DFT results

| formula | space group | functional | remark | result | lab value |
|---|---|---|---|---|---|
| LaMg2Al | Cmcm | r²SCAN | metallic, and in good metals electrons carry most of the heat | K/G 1.42; P-wave velocity VP 5.10 km s⁻¹; transverse speed of sound 3.07 km s⁻¹; average sound velocity 3.39 km s⁻¹; Debye temperature θD 344 K; minimum phonon thermal conductivity 0.72 W m⁻¹ K⁻¹ | - |
| PtSi/ZnS (110) interface | - | r²SCAN with HSE06 band edges | this method failed a lab check: a barrier's change between two contacts on one III–V crystal; this method failed a lab check: a barrier's change between two nitrides or other such compounds on Si or Ge | barrier height ΦBn 1.71 eV; barrier height ΦBp 1.64 eV | - |
| Sc2Cr4Zn3C3 | C2/c | r²SCAN | - | magnetic moment per atom 0.00 μB per atom | - |
| Sc4Hf3ZrFe16(021) surface | Cmm2, no. 35 | r²SCAN | - | surface formation energy 2.52 J m⁻² | - |
| C8H5BrO4 | P-1, no. 2 | r²SCAN | - | r2SCAN band gap before spin-orbit correction 3.28 eV | - |
| Sc2TiS4 | Cmmm, no. 65 | PBEsol | - | softest optical mode frequency at q = 0 (negative if unstable) 117.7 cm-1; λ 0.479; mean free path le of conduction electrons at 300 K 3.421 nm | - |
| TlIn5S7 | P21/m, no. 11 | r²SCAN | - | energy above hull (E_hull) 0.0 meV per atom; energy of cohesion 3.41 eV per atom; density ρ 5.41 g/cm3; formation energy E_f calculated with spin–orbit coupling (SOC) -0.726 eV per atom | - |
| LaYAl2 | Amm2, no. 38 | r²SCAN | - | principal EFG component Vzz at the La site 2.27 ×10²¹ V/m²; EFG asymmetry (La) 0.37; magnitude of the La quadrupole coupling constant 11.3 MHz; max. NQR freq. (La) 2.39 MHz; principal EFG component Vzz at the Y site 0.74 ×10²¹ V/m²; EFG asymmetry (Y) 0.88 | - |
| Sr2ZnSbP | P21/m, no. 11 | r²SCAN+rVV10 | - | elastic modulus c46 -0.8 GPa | - |
| C9H15F3O3 | P63 | r²SCAN+rVV10 shifted to the HSE06 gap | - | n∞ 1.52; electronic contribution to the dielectric constant 2.31; refractive index at 589 nm 1.53; long-wavelength birefringence 0.001; birefringence (λ = 589 nm) 0.001; Abbe number 81 | - |
| BiSbTeSe2 | R3m, no. 160 | r²SCAN+rVV10 | - | static dielectric constant ε0 76.5 | BiSbTeSe2 (alloy, R-3m): static permittivity 200 (in the basal plane, Drude-Lorentz fit of far-infrared reflectivity) |
| Zr3CoNi2Al3 | P-62m, no. 189 | r²SCAN | metallic, and in good metals electrons carry most of the heat | K/G 2.43; P-wave velocity VP 6.10 km s⁻¹; transverse speed of sound 3.14 km s⁻¹; average sound velocity 3.52 km s⁻¹; Debye temperature θD 418 K; minimum phonon thermal conductivity 1.1 W m⁻¹ K⁻¹ | - |